| Formula | Space group | Case | Functional | Remark | Result | experiment |
|---|---|---|---|---|---|---|
| Sr2Ni2Cu | Immm | - | DFT (r2SCAN) | - | number of electrons in occupied 3d states per Ni atom 9.1; barycentre of the filled part of the Ni 3d band referenced to the Fermi energy -1.29 eV; number of electrons in occupied 3d states per Cu atom 9.8; barycentre of the filled part of the Cu 3d band referenced to the Fermi energy -2.92 eV | - |
| double perovskite strontium aluminum niobate | - | indium-on-strontium substitution (In_Sr), substituted fraction x = 1/8 | hybrid DFT (HSE06) | - | calculated largest eigenvalue gap in the neighborhood of the Fermi level 1.536 eV; calculated highest occupied to lowest unoccupied eigenvalue gap 1.138 eV; net spin magnetic moment per cell 1 Bohr magnetons; highest spin magnetic moment among all atomic sites 0.541 Bohr magnetons | - |
| Pd5Al | Pnma | - | DFT (PBEsol) | - | electron–phonon coupling constant λ 0.18; relative contribution of the three lowest phonon branches to λ 9 %; T_c 0.00 K; anisotropic superconducting transition temperature 0.00 K; phonon-enhanced Sommerfeld coefficient 10 mJ/(K² mol of formula units); N_↑(E_F) + N_↓(E_F) 0.61 per eV per atom | - |
| indium oxide chloride | Pmmn | - | r2SCAN+rVV10 | - | √⟨u²⟩ per Cartesian component for In at 0 K 0.035 angstrom; √⟨u²⟩ per Cartesian component for O at 0 K 0.055 angstrom; √⟨u²⟩ per Cartesian component for Cl at 0 K 0.062 angstrom | - |
| KNdTe2 | R-3m | - | hybrid DFT (HSE06) | 4f levels left out | calculated band gap 1.86 eV | - |
| RbTmSiSe4 | P21/m | - | r2SCAN+rVV10 | 4f levels left out | hull distance 0.0 meV atom⁻¹; mass density 5.09 g cm⁻³ | - |
| monoclinic zinc diarsenide | - | - | vdW-DF2 | - | V/N 26.7 Å^3/atom | volume 23.29 Å³/atom (diffraction) |
| V2RuN | P63/mmc | - | DFT (r2SCAN) | - | ρ(300 K) for 8 nm × 8 nm wire (r2SCAN, SOC-corrected where applicable) 36.2 micro-ohm cm; electron transport relaxation time τ_tr at 300 K (Drude model, r2SCAN, incl. any SOC correction) 8.5 fs; phonon-limited resistivity at 77 K from the Ziman formula (r2SCAN, including any spin-orbit correction) 2.84 micro-ohm cm; plasma frequency (r2SCAN, with any SOC correction) 4.54 eV; relative increase in electron-phonon resistivity with temperature at 300 K in r²SCAN (spin-orbit correction included, if any) 0.399 % per K; maximum-to-minimum directional resistivity ratio from r2SCAN with any spin-orbit coupling correction 1.11 | - |
| Sr3Sn4 | Cmcm | - | G₀W₀@r2SCAN | - | hot-electron lifetime at 2 eV (G0W0) 5.9 fs; G0W0 electron inelastic mean free path at 2 eV 2.1 nm; G0W0 electron inelastic mean free path at 5 eV 0.6 nm; G0W0 quasiparticle lifetime of holes 2 eV below the Fermi level 3.1 fs; inelastic mean free path (IMFP) of 2 eV holes from G₀W₀ 1.1 nm | - |
| Be2Ge2AsP3 | C2 | O on As's site | r2SCAN with HSE06 band edges | further charges may be stable | zero-phonon line for hole capture in charge state -1 0.88 eV; relaxation energy E_rel (hole capture, initial charge -1) 0.36 eV; mean energy of the phonons coupled to hole capture by a centre of charge -1 34 meV; lower limit on the Huang–Rhys factor for hole capture by a center of charge -1 10.7; classical activation energy for non-radiative capture of a hole by the defect with charge -1 0.19 eV; luminescence band maximum for radiative capture of a hole by the defect with charge -1 0.52 eV | - |
| CaAgPO4 | Cmcm | (010) surface, ending in half a plane of O over Ag, from the bulk band edges | hybrid DFT (HSE06) | - | surface ionization energy 7.40 eV | - |
| LiNiBi2 | P-3m1 | - | r2SCAN with the RPA's correction | - | average E_f of a set of vacancies after RPA correction 1.08 eV | - |
| type-II clathrate Ge | Fd-3m | N on Ge's site, site 8a at 0.12 0.12 0.12, in the growth that favours it most | r2SCAN with HSE06 band edges | - | E_form (E_F at midgap) 2.52 eV | - |
| Ti5CN4 | Immm | - | DFT (r2SCAN) | - | temperature coefficient of resistance (TCR) at 300 K 0.45 % per K; electrical resistivity at 77 K 1.3 micro-ohm cm; 8 nm wire resistivity at 300 K along the best of three axes 23 micro-ohm cm; current-weighted carrier mean free path ℓ (300 K) 4.3 nm; τ_Drude (300 K) 6.0 fs; κ_e (Wiedemann–Franz, 300 K) 41 W m⁻¹ K⁻¹ | - |
| SmEr3S6 | P21/m | - | DFT (r2SCAN) | 4f levels left out | band gap pressure coefficient -37.9 meV/GPa; calculated band-gap deformation potential dE_g/d ln V 3.02 eV; calculated V(∂E_g^dir/∂V) 3.02 eV; bulk modulus of elasticity 79.8 GPa | - |
| wurtzite lanthanum mononitride | - | - | DFT (r2SCAN) | - | Froehlich coupling parameter of the electron polaron 0.914; electron polaron binding energy E_p 60 meV; electron polaron effective mass 0.52 mₑ; α_h 1.75; hole polaron stabilization energy 116 meV; h⁺ polaron eff. mass 2.2 mₑ | - |
| BeSnAsP | I212121 | CB electrons | r2SCAN + spin-orbit coupling | The undoped crystal's own electrons and holes change the coefficient by 10 μV/K or more up to 10¹⁸ per cm³ at 900 K, and the second set's often at heavier doping and lower temperature too. Those values hang on the gap, and on giving electrons and holes the same relaxation time. r2SCAN usually makes a gap too narrow. HSE06 gives these bands a gap of 1.33 eV | peak thermoelectric power factor per relaxation time at 300 K 9.5 ×10¹⁰ W/(m K² s); peak thermoelectric power factor per relaxation time at 600 K 38 ×10¹⁰ W/(m K² s); peak thermoelectric power factor per relaxation time at 900 K 80 ×10¹⁰ W/(m K² s) | - |
| C18H18ClNOS | P-1 | - | r2SCAN+rVV10 | - | hole effective mass at 20° from [110] 11 mₑ; hole mass 17° off the ab-plane normal 18 mₑ | - |
| SrNb7O9 | P4/mmm | neutral oxygen vacancy (V_O) (site 2 of 4), supercell of 34 atoms | DFT (PBEsol) | - | electronic density of states near the Fermi level (within about 0.4 eV) 0.325 states/eV per atom | - |
| UWN4 | P4/mmm | - | DFT (PBEsol) | - | electronic density of states near the Fermi level (within about 0.2 eV) 0.381 states/eV per atom | - |
| Sc3InSe6 | I41/amd | - | r2SCAN+rVV10 | - | mass density 4.64 g cm⁻³; energy above the convex hull of competing phases 23 meV atom⁻¹; E_coh 4.78 eV per atom | - |
| Ba2PoF8 | Imm2 | - | r2SCAN shifted to the HSE06 gap | - | a-axis refractive index at 589 nm 1.70; n_b(589 nm) 1.72; refractive index along the c axis at 589 nm 1.66 | - |
| Hf2ZrNbS8 | P3m1 | - | rev-vdW-DF2 | - | electronic density of states near the Fermi level (within about 0.4 eV) 0.239 states/eV per atom | - |
| ZrTaC2 | Pmmn | (010) surface, 4.6 Å film | mBEEF | - | specific surface energy 1.59 J m-2 | - |
| Ca3Ga2Te2O12 | I-42d | (001) surface | DFT (r2SCAN) | may be polar | specific surface energy 1.19 J m-2 | - |
| HgZnS2 | R3m | - | r2SCAN+rVV10 | - | bulk modulus 69 GPa | - |
| MgP3O9 | Cc | - | r2SCAN and HSE06 | - | strongest IR peak position 943 cm⁻¹; maximum IR mode intensity 4413 km/mol; summed IR intensity ΣI_IR 14731 km/mol; highest infrared-active longitudinal optical mode frequency 1333 cm⁻¹ | - |
| CaCo12O19 | P63/mmc | - | r2SCAN+U | - | main component V_zz of the EFG tensor at Ca -3.73 ×10²¹ V/m²; (V_xx − V_yy)/V_zz at the Ca site 0.00; magnitude of C_Q(Ca) 3.68 MHz; highest ν_NQR(Ca) 0.788 MHz | - |
| NaMnInBr4 | P21/m | - | r2SCAN+U+rVV10 | - | magnetic moment 0.00 μB per atom | - |
| LaZnPO | P4/nmm | phosphorus on the oxygen site (P_O), under the most favorable growth conditions for the defect | r2SCAN with HSE06 band edges | - | E_form at the VBM (q = +3) 1.61 eV; E_form at the VBM (q = +2) 2.50 eV; E_form at the VBM (q = +1) 2.92 eV; E_form at the VBM (q = 0) 4.21 eV; E_form at the VBM (q = -1) 4.89 eV | - |
| wurtzite cadmium(II) telluride | - | - | DFT (r2SCAN) | doubtful | ε(0) 10.4 | CdTe (zincblende, F-43m): static permittivity 10.2 (300 K) |
| CsCuZrSe3 | Cmcm | - | r2SCAN+rVV10 | - | C11 95.7 GPa; C12 19.4 GPa; C13 14.5 GPa; C22 50.7 GPa; C23 20.5 GPa; C33 123 GPa | - |